Compound & Space group & measured & Theory & Result \\
\hline
In$_4$PbBi$_5$ & R3m, no. 160 & - & r2SCAN & enthalpy of formation -0.04 eV atom⁻¹ \\
YAlN2 & R3m & - & PBE & calculated smallest valence-to-conduction band gap at the same k-point 2.405 eV \\
LiNi$_2$TeO$_6$ & R3, no. 146 & - & r2SCAN & density 5.75 g/cm³; energy above the lowest-energy combination of other phases 11 meV/atom; E$_{coh}$ 4.34 eV atom⁻¹ \\
SrMgSiO$_4$ & Pnma, no. 62 & - & r2SCAN & magnetic moment 0.00 μ_B/atom \\
SbOBr & P2$_1$/m, no. 11 & - & HSE06 & calculated minimum direct energy gap 2.61 eV \\
AgMgInI$_6$ & R3, no. 146 & - & r²SCAN+rVV10 & volume per atom 35.2 Å^3/atom \\
LiBaSb & P6$_3$/mmc, no. 194 & - & PET-OMAD, quasi-harmonic to first order (on a structure that the potential relaxed and DFT didn't) & average linear thermal expansion coefficient at room temperature (machine-learning potential) 13.0 ×10⁻⁶ K⁻¹; Grüneisen parameter γ at room temperature (MLIP) 0.85; α$_a$(300 K) from a machine-learned interatomic potential 24.1 ×10⁻⁶ K⁻¹; b-axis CTE at room temperature (ML potential) 24.1 ×10⁻⁶ K⁻¹; α$_c$ (300 K, MLIP) -9.3 ×10⁻⁶ K⁻¹ \\
Sr$_2$GaTcO$_6$ & P4/mmm, no. 123 & - & r2SCAN & volume per atom 12.0 Å^3/atom \\
Li$_2$BeF$_4$ & R$\bar{3}$, no. 148 & formation enthalpy = -2274 kJ/mol (298 K) & r2SCAN & enthalpy of formation -3.33 eV atom⁻¹ \\
LuPO4 & P6222 & - & r2SCAN & static dielectric constant ε$_0$ 9.9 \\
tetragonal CdCs$_{2}$Po$_{4}$Sn & I-42m & - & r²SCAN+rVV10 & calculated minimum direct energy gap 1.22 eV \\
NaUO$_3$ & Pnma, no. 62 & formation enthalpy = -1496 kJ/mol, or -3.101 eV/atom (298.15 K, solution calorimetry) & r²SCAN+U & enthalpy of formation -3.12 eV atom⁻¹ \\